Compound; Symmetry; System; Theory; Remark; Result; lab value
BaSrMg2Ge2; P4mm; -; HSE; -; theoretical energy band gap 0.00 eV; -
Pnma Sb2S3(100) on F-43m ZnSe(110); -; -; r²SCAN+rVV10; -; "interfacial work of separation 0.26 J m⁻²; d_min (film–substrate) 2.52 angstrom; interfacial dipole -0.94 eV"; -
KNaAg2C4N4; P2/m; -; PBE0; -; lowest zone-centre optic mode frequency (negative when imaginary) 23.73 cm-1; -
Cs2B2S7; C2/c; -; r²SCAN+rVV10 shifted to the HSE06 gap; -; "n(0) 2.01; ε_∞ 4.06; index of refraction at 589 nm 2.08; long-wavelength birefringence 0.272; Δn(589 nm) 0.313; ν_d 23"; -
Pd2Rh2Ce2LaSi4; Immm; -; r²SCAN; -; "zz component of the Pd electric-field-gradient tensor in its principal axis system 19.7 ×10²¹ V/m²; palladium electric field gradient (EFG) asymmetry parameter 0.17; Pd NQCC (absolute value) 315 MHz; Pd NQR frequency ν_NQR (highest line) 93.9 MHz"; -
Sc-Au-Ga compound ScAuGa; Pnma; -; r²SCAN; -; "mean net atomic charge of Sc from Bader analysis 1.64 e; mean net atomic charge of Au from Bader analysis -1.65 e; mean net atomic charge of Ga from Bader analysis 0.01 e"; -
Cs3BeF5; I4/mcm; -; r²SCAN; -; "bulk-to-shear modulus ratio 2.29; speed of sound (longitudinal) 3.11 km s⁻¹; shear-wave speed c_s 1.63 km s⁻¹; mean acoustic wave velocity 1.83 km s⁻¹; Θ_D 199 K; glass limit of κ_lat 0.47 W m-1 K-1"; -
copper zinc gallium telluride (CuZn2GaTe4); I-4; -; DD-r²SCANH with spin-orbit coupling; -; theoretical energy band gap 1.28 eV; -
thulium nickel silicide (TmNiSi2); Cmcm; (001) slab, TmNiSi2-terminated, with TmNiSi2 beneath; r²SCAN; -; "displacement of surface thulium atoms away from the middle of the slab -0.07 angstrom; displacement of surface nickel atoms away from the middle of the slab -0.01 angstrom; displacement of surface silicon atoms away from the middle of the slab 0.06 angstrom"; -
C3H14FGe2InN2O7; P-1; -; r²SCAN+rVV10; -; "single-crystal elastic constant C24 -7.8 GPa; single-crystal elastic constant C25 -2.1 GPa; single-crystal elastic constant C26 1.3 GPa; single-crystal elastic constant C34 -0.8 GPa; single-crystal elastic constant C35 3.9 GPa; single-crystal elastic constant C36 -3.4 GPa"; -
a-As5Se75Te20; -; -; r²SCAN with HSE06's shift; a learned potential made the glass; index of refraction at 1550 nm 3.211; -
Rb2NaAgCl5; Cmc21; -; r²SCAN+rVV10; -; "nearest-neighbour bond length d(Ag–Cl) 2.47 angstrom; nearest-neighbour bond length d(Na–Cl) 2.71 angstrom; nearest-neighbour bond length d(Rb–Cl) 3.10 angstrom"; -
Sc-Cu-Al-In compound Sc6Cu4AlIn; I4/mmm; -; r²SCAN; -; volume 18.3 Å³/atom; -
InOCl (indium oxychloride); Pmmn; -; r²SCAN+rVV10; -; "phonon free energy at 50 K 48 meV per atom; phonon free energy at 100 K 45 meV per atom; phonon free energy at 200 K 30 meV per atom; phonon free energy at 298 K 6 meV per atom; phonon free energy at 600 K -106 meV per atom; phonon free energy at 1000 K -313 meV per atom"; -
FeScF5; C2/c; -; r²SCAN+U; -; bulk modulus B_0 99 GPa; -
rock-salt aluminum nitride; -; -1.2% biaxial strain in the (001) plane; SCAN+rVV10; -; volume 8.0 Å³/atom; unstrained AlN (P63mc): volume = 10.43 Å³/atom (diffraction)
silver cadmium phosphide (Ag2Cd3P10); R3m; arsenic-for-phosphorus substitution, site 9b at 0.18 0.82 0.24, in the growth that favours it most; r²SCAN with HSE06 band edges; -; "E_form at the VBM (q = +2) 0.91 eV; E_form at the VBM (q = 0) 0.09 eV"; -
Ag-In-Ga compound AgInGa5; P4/mmm; +1.2% biaxial strain in the (110) plane; HSEsol+SOC; -; volume 19.6 Å³/atom; -
Sc-Hf-Ir compound Sc2HfIr; Cmcm; -; r²SCAN; -; "energy width ΔE of the hyperbolic window 0.00 eV; avg. Im ε_inter for λ from 800 to 2500 nm 37"; -
barium gold copper arsenide (Ba2AuCuAs2); P-6m2; at 8 GPa; r²SCAN; -; volume change -10.58 %; -
Pd4Pt4Sb; I4/mmm; -; r²SCAN; -; "interband ε_2 at 3 eV 11; interband ε_2 at 5 eV 5.3"; -
Ni-Pt-Sn compound NiPt3Sn4; P-3m1; (10-10) slab, slab: large; RPBE; -; "RPBE adsorption energy of H -0.22 eV; RPBE adsorption energy of S -0.26 eV; difference in energy of adsorption (H minus S) at the GGA-RPBE level 0.04 eV"; -
Fe-Ni compound FeNi5; Amm2; -; r²SCAN; -; "smallest nickel–nickel separation d_min 2.45 angstrom; nearest-neighbour bond length d(Fe–Ni) 2.47 angstrom"; -
sodium lithium mercury telluride (NaLiHgTe2); C2/m; -; r²SCAN+rVV10; -; "m_h at 12° to [100] 0.18 m₀; hole effective mass at 12° from the normal to the ab plane 1.3 m₀; hole effective mass along the b axis 2.5 m₀"; -